[Stillinger-Weber (force field)] Cd4HgZnS6 [P3m1]: lowest ω_opt(Γ) (< 0 if imaginary) = 37.58 cm^-1
[r²SCAN shifted to the HSE06 gap] manganese selenide (MnSe) [Amm2]: calculated onset–gap separation (E_onset − E_gap) = 0.40 eV, direct-transition absorption onset at α = 10 × 10⁴ cm⁻¹ = 2.97 eV, α_dir(589 nm) = 0.00 per μm, photovoltaic efficiency limit of a 0.5 μm film from direct optical transitions = 8.1 %
[r²SCAN] AgCu₂Sc₄Zn [R3̄m]: cell volume per atom = 18.1 A^3/atom
[r²SCAN with HSE06 band edges] W on an InGaAs₂(110) substrate (remark: this method failed a lab check: a barrier's change between two contacts on one III–V crystal; this method failed a lab check: a barrier's change between two nitrides or other such compounds on Si or Ge): EF − Ev at the interface = 0.79 eV
[r²SCAN+rVV10] cotunnite (lead(II) chloride) [Pnma]: enthalpy of formation = -1.46 eV/atom [observed: formation enthalpy -359 kJ/mol (standard enthalpy quoted from a thermochemical table)]
[r²SCAN] 8-manganese tetraphosphide: B/G ratio = 1.13, vl = 8.70 km s⁻¹, S-wave velocity VS = 5.54 km s⁻¹, vm = 6.09 km s⁻¹, ΘD = 745 K, theoretical minimum κL = 1.9 W/m·K
[r²SCAN] AgAl₄Au₄Sr₂Zn [C2/m], P = 1 GPa: lattice constant a = 16.71 Å, b-axis length = 4.388 Å, unit-cell parameter c = 7.598 Å, D_calc = 8.319 g cm⁻³, avg. NN distance rNN = 2.717 Å, shortest center-to-vertex distance in the Al coordination polyhedron = 2.529 Å
[r²SCAN] AlB₂Rh₅Sc₂(1 0 0) [P4/mbm], Sc-terminated, with Rh beneath and, on the other side, B-terminated, with Rh beneath: average surface energy of the two slab faces = 2.45 J m-2, directionally averaged mean tensile surface stress f = 1.5 N/m
[r²SCAN] MoP2 [Cmc21], (010) surface, ending in P over Mo: specific surface energy = 1.38 J m-2
[HSE06] PbRh₆Sn [C2/m], Cmmm site ordering: near-Fermi-level density of states (DOS, window half-width ≈ 0.4 eV) = 0.762 states/eV per atom
[r²SCAN] barium uranate (BaUO₄) [Pbcm], evaluated at temperature T = 300 K: lattice heat conductivity = 2.8 W/m·K, lattice thermal conductivity κ_pure of isotopically pure material = 2.8 W/m·K, κL at 100 nm grain size = 2.3 W/m·K, thermal diffusivity α (lattice only) = 1.3 mm²/s, constant-volume heat capacity = 2.13 MJ/(m³ K), specific-heat-weighted anharmonic phonon linewidth in percent of frequency = 2.5
[r²SCAN+rVV10] Hf(SO₄)₂·4H₂O [Fddd]: exfoliation energy (E_exf) = 53.0 meV Å⁻², E_exf per atom = 72 meV/atom, exfoliation energy of the unrelaxed monolayer = 68.2 meV Å⁻², monolayer ionization potential = 7.24 eV